First-principles data

1. Ca₂FeRhO₆ (P1̄, no. 2): r2SCAN+U mean atoms-in-molecules (AIM) charge on Ca 1.62 e, mean atoms-in-molecules (AIM) charge on Fe 1.93 e, mean atoms-in-molecules (AIM) charge on Rh 1.80 e, mean atoms-in-molecules (AIM) charge on O -1.16 e
2. IGZO (P2/m, no. 10), (Va_Ga + Zn_Ga) complex, modeled as an ordered alloy: HSE (remark: the host may rearrange around Zn_Ga–v_Ga(+2); Zn_Ga–v_Ga(+2) has rearranged away from the named sites; Zn_Ga–v_Ga(+1) can rearrange into a lower defect; the host may rearrange around Zn_Ga–v_Ga(+1)) (+2/+1) charge transition level above the VBM 0.29 eV, (+2/+1) charge transition level below the CBM 2.69 eV
3. In₇N₃Sb₂As₂ (P1, no. 1), P = 1.5 GPa: r²SCAN (remark: doubtful: a label or description may not fit the structure that was computed) longest In–neighbour distance in the first coordination sphere 2.755 Å
4. spinel cadmium ferrite, 600 K: r2SCAN+U 100 × F_cubic/F_harmonic at classical thermal displacements 24, Γ_4ph as a percentage of Γ_total for heat-carrying phonons 10, percent of lattice heat conduction due to interband phonon tunneling 14
5. Co₂RhPd (P4/mmm, no. 123): r²SCAN unscreened free-electron (Drude) plasma energy 6.55 eV, lowest principal unscreened plasma frequency 6.04 eV, plasmonic quality factor −ε1/ε2 at 633 nm 0.48, solar energy absorption of an opaque layer 29 %, daylight transmission at 10 nm thickness 16 %, width of the photon-energy range with hyperbolic dispersion 0.00 eV
6. Ta₂Ir₂GaSb (I4̄2d, no. 122): r²SCAN Ta RMS displacement per axis at 298 K 0.054 Å, Ir RMS displacement per axis at 298 K 0.055 Å, Ga RMS displacement per axis at 298 K 0.069 Å, Sb RMS displacement per axis at 298 K 0.059 Å
7. CaY₂O₄ (Fd3̄m, no. 227): r²SCAN E_form -3.63 eV/atom
8. LaRh6Si4 (P-6m2): r²SCAN ε″ (interband, 3 eV) 15, ε″ (interband, 5 eV) 8.4
9. cobalt aluminate spinel: r2SCANh calculated direct band gap 4.15 eV, D_calc 4.46 g cm⁻³, signed distance to the hull of all other phases (positive above) -52 meV per atom [observed: density 4.5 g/cm³ (spinel, X-ray density); CoAl2O4 (Fd-3m): band gap 3.9 eV (powder, nanostructure, diffuse reflectance)]
10. LaRh₂AsP (P4/nmm, no. 129): r²SCAN La-site Vzz 3.31 ×10²¹ V/m², ηQ(La) 0.00, La quadrupolar coupling constant CQ (absolute value) 16.5 MHz, position of the highest-frequency peak in the lanthanum NQR spectrum 3.53 MHz, As-site Vzz -10.1 ×10²¹ V/m², ηQ(As) 0.00
11. Ag2HgGeF8 (P2/m): r²SCAN me* 0.59 m_0
12. Y3RhIr2In2Sn (Amm2): r²SCAN E_form -0.86 eV/atom
13. Rb₂KIrBr₆ (Fm3̄m, no. 225): r2SCAN with spin–orbit coupling magnitude of the valence-band spin splitting 0.00 meV, valence-band spin-splitting coefficient α 0.00 eV Å, magnitude of the conduction-band spin splitting 0.00 meV, spin-splitting strength α in the conduction band 0.00 eV Å
14. Y₃Sc (Imm2, no. 44): r²SCAN abs. cross section per particle volume (small sphere in water, 400–700 nm) 18 μm²/μm³, abs. cross section per particle volume (small sphere in water, 700–1350 nm) 5.9 μm²/μm³
15. Sr₂PdCu₃Ga₄ (P4̄m2, no. 115): r²SCAN Sr-site Vzz -0.42 ×10²¹ V/m², ηQ(Sr) 0.34, Sr quadrupolar coupling constant CQ (absolute value) 3.07 MHz, position of the highest-frequency peak in the strontium NQR spectrum 0.507 MHz, Pd-site Vzz 5.24 ×10²¹ V/m², ηQ(Pd) 0.00
16. BaGe(AsO₄)₂ (C2/m, no. 12): r²SCAN ε∞ 3.11, ε0 − ε∞ 6.93, refr. index 1.76, Δn 0.035, sub-bandgap reflectance 0.076, electronic contribution to the polarizability 16.6 Å³ per formula unit
17. Fe₂NiGa (F4̄3m, no. 216): r²SCAN Js 1.32 T, spin polarization at the Fermi level -11 % [observed: saturation moment per atom 1.222 μB (inverse Heusler, Hg2CuTi type, SQUID magnetometry)]
18. tetragonal lithium metaborate: r²SCAN incompressibility 172 GPa
19. GaAl₃P₃Sb (Cm, no. 8), P = 1 GPa: GFN1-xTB (tight binding) lowest Γ-point phonon frequency excluding acoustic modes (imaginary reported as negative) 29.43 1/cm
20. SrCaRh₄Sn₄ (Cmmm, no. 65), uniaxial strain ε = +3% along [001]: PET-OMAD-S (machine-learned potential) lowest Γ-point phonon frequency excluding acoustic modes (imaginary reported as negative) 42.51 1/cm
21. SrBi2ZrO6 (R3): r²SCAN mean Sr Bader volume 16.8 Å^3, mean Bi Bader volume 19.9 Å^3, mean Zr Bader volume 10.8 Å^3, mean O Bader volume 15.2 Å^3
22. Cs2NaAg3F12 (R-3): r²SCAN me* 41.00 m_0
23. Hf3S4Se2 (P31m), sheet, 2 layers: r2SCAN+D3(BJ) energy of cleavage 0.34 J m⁻²
24. LiCrGe2O6 (C2/c): r2SCAN+U me* 2.20 m_0